Co2B (CuAl2 type (C16), I4/mcm, Z = 4) | measured | conventional cell volume 105.7 Å³, or 8.81 Å³ per atom
Sr5Ta4O15 (P-3m1, Z = 1, powder XRD) | measured | conventional cell volume 316.8 Å³, or 13.20 Å³ per atom
KHoS2 (R-3m, hexagonal axes, Z = 3, 303 K, diffraction) | measured | conventional cell volume 304.6 Å³, or 25.39 Å³ per atom
Pu2Co (P-62m, 9 atoms per cell, X-ray diffraction) | measured | conventional cell volume 190.4 Å³, or 21.15 Å³ per atom
Ba6Mg11F34 (P-1, Z = 1, diffraction) | measured | conventional cell volume 675.6 Å³, or 13.25 Å³ per atom
Ba2ErNbO6 (Fm-3m, 40 atoms per cell, experimental value quoted from Galasso) | measured | conventional cell volume 598.4 Å³, or 14.96 Å³ per atom
Rb3Bi (Na3As type, P63/mmc, 8 atoms per cell, low-temperature phase, below 503 K) | measured | conventional cell volume 409.1 Å³, or 51.13 Å³ per atom
PrTa3O9 (P21/m, Z = 2, diffraction) | measured | conventional cell volume 335 Å³, or 12.88 Å³ per atom
V3Si (cubic, Pm-3n, 8 atoms per cell, single crystal, 80 K, plastically deformed under 10%, 24.9 at% Si, Kossel X-ray diffraction) | measured | conventional cell volume 105.1 Å³, or 13.14 Å³ per atom
TiN4O12 (P21/c, 68 atoms per cell, diffraction) | measured | conventional cell volume 896.5 Å³, or 13.18 Å³ per atom
FeBr2 (CdI2 type, P-3m1, 3 atoms per cell) | measured | conventional cell volume 74.74 Å³, or 24.91 Å³ per atom
CdH4C4O6 (R-3, hexagonal axes, Z = 9, 291 K, diffraction) | measured | conventional cell volume 1790 Å³, or 13.26 Å³ per atom